{"formula": "tetragonal Li8 Na2 O5", "sg": "I4/mmm", "xc": "r2SCAN meta-GGA", "mean atomic volume [Å³ per atom]": 8.7}
{"formula": "triclinic Ac7 Ga3 N12 Th1 Zn1", "sg": "P-1", "xc": "r2SCAN+rVV10", "mean atomic volume [Å³ per atom]": 16.6}
{"formula": "WRu2Pt", "sg": "P4/mmm", "xc": "SevenNet-0 (machine-learned potential)", "mean atomic volume [Å³ per atom]": 14.8}
{"formula": "trigonal Ga1 In2 N3", "sg": "P3m1", "xc": "r2SCAN meta-GGA", "mean atomic volume [Å³ per atom]": 14.2}
{"formula": "trigonal Cr2 Cs1 O8 Y1", "sg": "P-3m1", "xc": "r2SCAN meta-GGA", "mean atomic volume [Å³ per atom]": 19.7}
{"formula": "RbKS6", "sg": "C2/m", "xc": "GGA-PBEsol", "mean atomic volume [Å³ per atom]": 27.1}
{"formula": "tetragonal Cs1 F1 I2 Pb1", "sg": "P4/mmm", "xc": "r2SCAN+rVV10", "mean atomic volume [Å³ per atom]": 39.0}
{"formula": "Hf0.633Ti0.367S3", "sg": "P21/m", "case": "random alloy", "xc": "r2SCAN+rVV10", "mean atomic volume [Å³ per atom]": 19.8}
{"formula": "trigonal Ba3 Mg4 Na8 O32 P8 Sr1", "sg": "P-3", "xc": "r2SCAN meta-GGA", "mean atomic volume [Å³ per atom]": 12.0}
{"formula": "tetragonal Ba1 Mg1 O1 Sb2 Sr2", "sg": "I4mm", "xc": "r2SCAN meta-GGA", "mean atomic volume [Å³ per atom]": 30.4}
{"formula": "cubic Be16 Li3 Pd4 Si1", "sg": "P-43m", "xc": "r2SCAN meta-GGA", "mean atomic volume [Å³ per atom]": 9.5}
{"formula": "tetragonal Nb1 Pd1", "sg": "P4/mmm", "xc": "TPSS", "mean atomic volume [Å³ per atom]": 16.1}
{"formula": "monoclinic Pt3 Sn4", "sg": "C2/m", "xc": "r2SCAN meta-GGA", "mean atomic volume [Å³ per atom]": 20.9}
{"formula": "orthorhombic Cs2 Hg1 Se2", "sg": "Pbam", "experiment": "volume = 39.83 Å³/atom (100 K, diffraction)", "xc": "HSEsol", "mean atomic volume [Å³ per atom]": 40.0}
{"formula": "orthorhombic Ge1 Sn1 Te2", "sg": "Pmc21", "xc": "r2SCAN meta-GGA", "mean atomic volume [Å³ per atom]": 31.7}
{"formula": "V3MoMn2", "sg": "P4/mmm", "xc": "r2SCAN meta-GGA", "mean atomic volume [Å³ per atom]": 13.7}
{"formula": "trigonal Ru3 Sc1 Sn2", "sg": "P-3m1", "xc": "r2SCAN meta-GGA", "mean atomic volume [Å³ per atom]": 16.2}
{"formula": "RbAgTiTe3", "sg": "P21/m", "xc": "r2SCAN+rVV10", "mean atomic volume [Å³ per atom]": 30.2}
{"formula": "hexagonal Al3 Cr1 Zr2", "sg": "P63/mmc", "xc": "r2SCAN meta-GGA", "mean atomic volume [Å³ per atom]": 17.7}
{"formula": "trigonal O6 Te1 W1", "sg": "P-3m1", "xc": "r2SCAN+U", "mean atomic volume [Å³ per atom]": 14.0}
{"formula": "cubic Cd1 Mg3 Se4", "sg": "P-43m", "xc": "r2SCAN meta-GGA", "mean atomic volume [Å³ per atom]": 26.8}
{"formula": "hilgardite-1A (Ca2B5O9Cl·H2O)", "sg": "P1", "experiment": "volume = 10.24 Å³/atom (297 K, diffraction)", "xc": "r2SCAN meta-GGA", "mean atomic volume [Å³ per atom]": 10.3}
{"formula": "monoclinic Br2 I4 Na3 Sc1", "sg": "C2", "xc": "r2SCAN+rVV10", "mean atomic volume [Å³ per atom]": 33.8}
{"formula": "trigonal Pt1 S3 Sn1 Te1", "sg": "P3m1", "case": "ε_[11-20] = +0.8%, uniaxial", "xc": "rev-vdW-DF2", "mean atomic volume [Å³ per atom]": 22.8}
{"formula": "MAX-phase Hf2SnN", "xc": "r2SCAN meta-GGA", "mean atomic volume [Å³ per atom]": 16.6}
{"formula": "tetragonal Cd1 La2 O2", "sg": "I4/mmm", "xc": "HSE06 hybrid DFT", "mean atomic volume [Å³ per atom]": 23.0}
{"formula": "trigonal Ba1 Pb2 Te3", "sg": "P-3m1", "case": "(0001) biaxial strain, ε = +0.5%", "xc": "AM05", "mean atomic volume [Å³ per atom]": 36.8}
{"formula": "tetragonal Cl32 Li24 Mn3 Pb1", "sg": "I4/mmm", "xc": "r2SCAN+U", "mean atomic volume [Å³ per atom]": 18.6}
{"formula": "trigonal Cd1 Se1 Te2 Zn2", "sg": "P3m1", "xc": "HSE06 hybrid DFT", "mean atomic volume [Å³ per atom]": 29.0}
{"formula": "triclinic In2 Mg1 S1 Se3", "sg": "P1", "xc": "r2SCAN meta-GGA", "mean atomic volume [Å³ per atom]": 28.0}
{"formula": "hexagonal Cu3 Mo1", "sg": "P63/mmc", "xc": "EAM (force field)", "mean atomic volume [Å³ per atom]": 12.9}
{"formula": "Y6CN2O3", "sg": "C2/m", "xc": "BLYP", "mean atomic volume [Å³ per atom]": 15.3}